ZnB₁₂O₁₄(OH)₁₀ [P2₁/c, monoclinic]
functional: HSEsol
computed minimum direct band gap: 7.83 eV

LuAlCO [P6₃mc, hexagonal]
functional: HSE
computed minimum direct band gap: 3.37 eV
computed band gap with SOC: 2.28 eV

Fr₂SiS₃ [C2/m, monoclinic]
functional: HSE
computed minimum direct band gap: 4.01 eV
computed band gap with SOC: 3.96 eV
computed SOC-corrected minimum direct gap: 3.99 eV

C16H8F6O6S2 [P-1]
functional: r²SCAN+rVV10
computed minimum direct band gap: 1.96 eV

KFe₄(PO₄)₃ [P2₁/c, monoclinic]
functional: HSE
computed minimum direct band gap: 3.56 eV

Ge₂MoO₇ [P2₁/c, monoclinic]
functional: r²SCAN+rVV10
computed minimum direct band gap: 1.78 eV

LaGdCuO₄ [Pbcm, orthorhombic]
functional: r²SCAN+U
computed minimum direct band gap: 1.73 eV
experiment: LaGdCuO4 (I4/mmm): optical gap = 1.8 eV (single crystal, in the basal plane, 290 K, charge-transfer exciton absorption peak energy, reflectivity)

CaLa₂FeO₆ [C2/m, monoclinic]
functional: HSE
computed minimum direct band gap: 2.37 eV

Li₃SmHo₂S₆ [C2/m, monoclinic]
functional: r²SCAN
remark: 4f levels left out
computed minimum direct band gap: 2.76 eV

Sr₃Ac₂Ge₄ [P2₁/c, monoclinic]
functional: HSE
computed minimum direct band gap: 0.80 eV

MnAt₂O₆ [P2₁, monoclinic]
functional: HSE
computed minimum direct band gap: 2.72 eV
computed band gap with SOC: 1.67 eV

chalcopyrite CuGaS₂
functional: r²SCAN
computed minimum direct band gap: 1.23 eV
experiment: band gap = 2.5 eV (10 K, free-exciton photoluminescence)

PaHI2 [P63/mmc]
functional: HSE
computed minimum direct band gap: 0.38 eV

rutile MnF2 [P42/mnm]
functional: GW (G0W0 from r²SCAN)
computed minimum direct band gap: 6.10 eV
computed band gap with SOC: 6.07 eV
VBM quasiparticle weight Z: 0.77
quasiparticle weight at the conduction band minimum: 0.86
experiment: band gap = 9.0 eV (rutile)

BaAu₂SnSe₄ [C222₁, orthorhombic]
functional: HSE
computed minimum direct band gap: 1.39 eV
computed band gap with SOC: 1.32 eV
computed SOC-corrected minimum direct gap: 1.34 eV

WO₃ [Pbcm, orthorhombic]
functional: HSE
computed minimum direct band gap: 2.58 eV
computed band gap with SOC: 2.48 eV
computed SOC-corrected minimum direct gap: 2.48 eV
experiment: WO3 (P21/c): smallest direct gap = 3.5 eV (direct optical gap, photoelectrochemical); WO3 (monoclinic): band gap = 2.6 eV (approximate value)

TbNi(SO₄)(OH)₃ [P2₁2₁2₁, orthorhombic]
functional: HSE
remark: 4f levels left out
computed minimum direct band gap: 5.89 eV

C₄H₁₀N₈O₆ [P1̄, triclinic]
functional: r²SCAN+rVV10
computed minimum direct band gap: 2.10 eV

Sr2CuReO6 [C2/m]
functional: HSE
computed minimum direct band gap: 1.07 eV
computed band gap with SOC: 0.96 eV
computed SOC-corrected minimum direct gap: 0.96 eV

C₁₄H₉Cl₂NO [P2₁, monoclinic]
functional: r²SCAN+rVV10
computed minimum direct band gap: 3.79 eV

RbCrP₂Se₇ [C2, monoclinic]
functional: HSE
computed minimum direct band gap: 2.39 eV

Sr₂MgGe₂O₇ [P4̄2₁m, tetragonal]
functional: HSE
computed minimum direct band gap: 5.58 eV
computed band gap with SOC: 5.49 eV

Rb2BiNpTe4 [P2/m]
functional: HSE
computed minimum direct band gap: 1.83 eV

CaVSi4O10 [P4/ncc]
functional: r²SCAN+U
computed minimum direct band gap: 2.08 eV